Simulation summary

formula	space group	system	experiment	functional	magnetic moment per atom [μ_B/atom]
orthorhombic AgFe2CrOF8	Pnma	-	-	r2SCAN+U	0.00
rhombohedral CrSnSe3	R-3	-	-	DFT (r2SCAN)	0.49
orthorhombic Sc6Fe2Sn	Immm	-	-	DFT (r2SCAN)	0.16
cubic In2MnZnF6	Fm-3m	-1% uniaxial deformation along [110]	-	DFT (r2SCAN)	0.50
tetragonal USbTe	I4/mmm	-	USbTe (P4/nmm): saturation moment per atom = 0.64 μB (5 K, spontaneous moment from easy-axis magnetisation)	HSE03	0.90
rhombohedral Cr3Nb(PO4)6	R3	-	-	r2SCAN+U	0.15
rhombohedral Ba7In4HfTa4O24	R3m	-	-	DFT (r2SCAN)	0.00
monoclinic ordered Mg0.2Hg0.4Cd0.4Se	C2	-	-	r2SCAN+rVV10	0.00
hexagonal Y6MoSb2	P-62m	-	-	r2SCAN+rVV10	0.08
BiPtTe	P213	-	-	r2SCAN+rVV10	0.00
Sc4TiO8	Amm2	-	-	DFT (LDA)	0.00
monoclinic ScPuBr5	P21/m	-	-	r2SCAN+rVV10	0.86